Task: estimate the r2SCAN result for cubic Lu₂ReAl (space group Fm3̄m).
Answer: volume 20.0 Å³ per atom

Task: estimate the r2SCAN result for orthorhombic LaTiTaO₆ (space group Pna2₁).
Answer: volume 12.6 Å³ per atom

Q: What does r2SCAN give for Mn2WN4 (space group Fd-3m)?
A: The volume is 10.7 Å³ per atom.

Q: What does LDA give for rhombohedral Al₄C₃ (uniaxial strain ∥ [0001]: +0.8%)?
A: The volume is 11.3 Å³ per atom.
In the lab, unstrained Al4C3 (R-3m) shows a volume of 11.42 Å³/atom (diffraction).

Q: What does RPBE give for hexagonal Li₃As (space group P6₃/mmc) (uniaxial strain ∥ [0001]: +2%)?
A: The volume is 17.3 Å³ per atom.
In experiments on unstrained Li3As (P63/mmc), the volume is 16.27 Å³/atom (diffraction).

Task: estimate the r2SCAN result for trigonal WSiC₂ (space group P3m1).
Answer: volume 11.6 Å³ per atom

Q: What does r2SCAN give for cubic InNbO₃ (space group Fd3̄m)?
A: The volume is 14.8 Å³ per atom.

Task: estimate the r²SCAN+rVV10 result for monoclinic BiBeCl₅ (space group P2₁/c).
Answer: volume 25.2 Å³ per atom

Task: estimate the r2SCAN result for AlB2-type ScB2 (space group P6/mmm) (at 3 GPa).
Answer: volume 9.9 Å³ per atom
As measured, ScB2 (P6/mmm) at ambient pressure has a volume of 10.08 Å³/atom (diffraction).

Q: What does HSE06 give for tetragonal CaThN₂ (space group I4₁/amd)?
A: The volume is 16.6 Å³ per atom.

Task: estimate the r²SCAN+U result for tetragonal Ag₂CrF₆ (space group P4₂/mnm).
Answer: volume 14.1 Å³ per atom

Task: estimate the r²SCAN+U result for orthorhombic Sr₂FeO₃ (space group Immm).
Answer: volume 15.0 Å³ per atom

Q: What does r²SCAN+rVV10 give for NbPSe (space group Immm)?
A: The volume is 17.4 Å³ per atom.
As measured, NbPSe (Immm) has a volume of 17.15 Å³/atom (diffraction).

Q: What does r²SCAN+rVV10 give for orthorhombic SrAg₂PbSe₄ (space group I222)?
A: The volume is 26.8 Å³ per atom.

Q: What does r²SCAN+rVV10 give for rhombohedral Zr₂CTe₂ (space group R3̄m)?
A: The volume is 22.1 Å³ per atom.

Q: What does PBE give for cubic YRh₃C (space group Pm3̄m)?
A: The volume is 14.5 Å³ per atom.

Q: What does r2SCAN give for rhombohedral Dy₄Ge₃S₁₂ (space group R3c)?
A: The volume is 21.5 Å³ per atom.

Q: What does r²SCAN+rVV10 give for monoclinic BaBi₃O₅Cl (space group Cm)?
A: The volume is 18.8 Å³ per atom.

Task: estimate the r2SCAN result for Pb4B5P5O24 (space group R3).
Answer: volume 12.2 Å³ per atom

Q: What does r2SCAN give for cubic NaSrHfSbO₆ (space group F4̄3m)?
A: The volume is 13.0 Å³ per atom.

Task: estimate the PBEsol result for CsCl-type PdCa.
Answer: volume 20.9 Å³ per atom

Q: What does r2SCAN give for cubic Hf₂TcCu (space group Fm3̄m)?
A: The volume is 17.0 Å³ per atom.

Task: estimate the r²SCAN+rVV10 result for cubic K₂SiF₆ (space group Fm3̄m).
Answer: volume 13.9 Å³ per atom
Measurements on K2SiF6 (Fm-3m) find a volume of 14.99 Å³/atom (diffraction).

Q: What does PW91 give for orthorhombic NbWAl₆ (space group Cmmm)?
A: The volume is 15.6 Å³ per atom.